Calculated properties

BaMg10Al2 (Fmmm) by r²SCAN → calculated band gap 0.0 eV
SiGeN2O (P1) by HSE → calculated band gap 5.2 eV
Gd2TiO5 (P21/c) by HSE → calculated band gap 5.5 eV
In4Al3P7 (Imm2) by r²SCAN → calculated band gap 1.9 eV
Y2Ru2Zn (Immm), [010]–[100] shear strain: +1.2% by GGA-PBEsol → calculated band gap 0.0 eV
Mg3Mn2Ga (Fd-3m) by r²SCAN → calculated band gap 0.0 eV
Ti3VTe6 (R-3) by HSE → calculated band gap 0.0 eV
YSiO(11-20) surface (R-3m), thickness t = 3.8 Å by HSE → calculated band gap 0.7 eV
CrAmI6 (C2/m) by HSE → calculated band gap 1.2 eV
ordered Ba0.5Sr0.5O (P-6m2) by HSE → calculated band gap 4.1 eV
Au4In3 (I4/mmm) by GGA-PBEsol → calculated band gap 0.0 eV
Ga2TeSeS (Cc) by HSE → calculated band gap 2.4 eV
HfNiCuIn (F-43m), -3% (001) biaxial strain, out-of-plane dimension fixed by r²SCAN → calculated band gap 0.0 eV
CsNa2CeBr6 (R3) by HSE → calculated band gap 4.8 eV
NbRhSb (F-43m) by HISS → calculated band gap 0.0 eV
MgSiTe3 (R-3) by r2SCAN+rVV10 → calculated band gap 0.0 eV
Li4CeSc3S8 (R-3m) by HSE → calculated band gap 2.0 eV
SrBi2Nb2O9 (Cmc21) by HSE → calculated band gap 3.6 eV; vs expt.: band gap 3.43 eV (orthorhombic)
NiBSe3 (C2/m) by r2SCAN+rVV10 → calculated band gap 0.1 eV
PbGeS2 (Pmc21) by HSE → calculated band gap 1.5 eV
W2RuPt (I4/mmm) by HSE → calculated band gap 0.0 eV
LiZnAs (P4/nmm) by r²SCAN → calculated band gap 1.2 eV; vs expt.: LiZnAs (F-43m): band gap 1.51 eV
HfRuGe (P-62m) by r²SCAN → calculated band gap 0.0 eV
MnC4H2N8·6H2O (P-1) by HSE → calculated band gap 2.1 eV
ordered Hg0.25Cd0.75S0.75Se0.25 (R3m), using the HgZn3S3Se cell parameters by B3LYP → calculated band gap 1.7 eV
SrSnGeO5 (C2/c) by HSE → calculated band gap 4.4 eV
Cu2ZnSnSe2Te2 (P1) by r²SCAN (remark: doubtful: so small a gap may close between the k-points) → calculated band gap 0.0 eV
LiGeTaO5 (P21/c) by HSE → calculated band gap 5.6 eV
ThNCl (P4/nmm) by LDA+SOC → calculated band gap 2.3 eV; vs expt.: band gap 3.79 eV (UV-vis diffuse reflectance)
B1 YN, with r2SCAN cell and atomic positions by LAK → calculated band gap 0.8 eV; vs expt.: band gap 1.5 eV
SO3 (P21/c) by DD-RSH-CAM → calculated band gap 10.7 eV
SnAs2O6 (P-31m) by G0W0 with spin-orbit coupling → calculated band gap 3.6 eV